First-principles data

1. Ba3Mg6Pt3Ag2Au in Fmm2, +3% biaxial strain in the (010) plane: HSE12s theoretical electronic band gap 0.00 eV
2. cubic SnZn3K4F12 in No. 229: DFT-HSE06 theoretical electronic band gap 4.53 eV
3. Ca0.75Y0.25VO3 in No. 62, statistically disordered mixed crystal: DFT-HSE06 theoretical electronic band gap 1.32 eV
4. rhombohedral Be9NbTa2 in No. 166: DFT-r2SCAN theoretical electronic band gap 0.00 eV
5. cubic ordered VW0.5Mo0.5 in No. 225, pressure: 1.5 GPa: DFT-HSE06 theoretical electronic band gap 0.00 eV
6. Tl3Np3ZrS8 in R-3m: DFT-HSE06 theoretical electronic band gap 0.88 eV
7. monoclinic SnSr2AsP in No. 11: DFT-HSE06 theoretical electronic band gap 0.78 eV
8. cubic Ca3SbBr3 in No. 221: DFT-HSE06 theoretical electronic band gap 2.45 eV
9. rhombohedral Cu3K2RbSb2 in No. 166: r²SCAN+rVV10 theoretical electronic band gap 1.33 eV
10. monoclinic AlGa3PN3 in No. 6, uniaxial [100] strain of +1.6%, laterally clamped: HISS theoretical electronic band gap 1.27 eV
11. TaFe2Ni2Zn in P-4m2, 2 + 2 superlattice: HISS theoretical electronic band gap 0.00 eV
12. Ba4As2Te in Cc: DFT-HSE06 theoretical electronic band gap 1.76 eV
13. Ru2SiGe in P21: MS0 theoretical electronic band gap 0.27 eV; vs experiment: RuSi0.5Ge0.5 (alloy, P213): band gap = 0.2 eV (electrical transport)
14. monoclinic MgZn2As2O8 in No. 14: DFT-HSE06 theoretical electronic band gap 4.89 eV
15. Pd4Ge in Cmmm, (100) surface, 6.0 Å film: DFT-HSE06 theoretical electronic band gap 0.00 eV
16. monoclinic NbTiTe3 in No. 8: r²SCAN+D4 theoretical electronic band gap 0.00 eV
17. Ba2Zr2Si3O12 in P213: DFT-HSE06 theoretical electronic band gap 6.14 eV
18. demicheleite-(Br) (bismuth sulfobromide), geometry optimized at the r²SCAN+rVV10 level: mBJ theoretical electronic band gap 2.61 eV; vs experiment: band gap = 1.95 eV (experimental value quoted from Springer Materials)
19. Cs3HF2 in I4/mmm: r²SCAN+rVV10 theoretical electronic band gap 3.21 eV
20. tetragonal Ga4GeSb2Te in No. 121: G0W0 with spin-orbit coupling theoretical electronic band gap 0.61 eV
21. monoclinic Sc2Y4C3S3 in No. 15: DFT-HSE06 theoretical electronic band gap 0.63 eV
22. BaCa4Te5 in C2/m: DFT-HSE06 theoretical electronic band gap 2.22 eV
23. rhombohedral TaCuO3 in No. 167: DFT-r2SCAN theoretical electronic band gap 0.90 eV; vs experiment: band gap = 2.23 eV (powder, diffuse reflectance)
24. tetragonal magnesium sulfate in No. 141: AM05 theoretical electronic band gap 5.92 eV